Calculated properties

Within MS2, VCoSi (space group F-43m) (+1.6% biaxial strain in the (001) plane) is found to have a volume per atom of 13 Å³ per atom. In experiments on unstrained VCoSi (Pnma), the volume is 12.23 Å³/atom (293 K, diffraction).